Calculated properties

Q: What does r2SCAN-L give for inverse perovskite Ca3SnO (under uniaxial strain of -1.5% in the [111] direction)?
A: The volume is 22.0 Å³/atom.
In experiments on unstrained Ca3SnO (Pm-3m), the volume is 22.59 Å³/atom (diffraction).

Q: What does GGA-PBEsol give for MoMnAs (space group No. 131)?
A: The volume is 14.7 Å³/atom.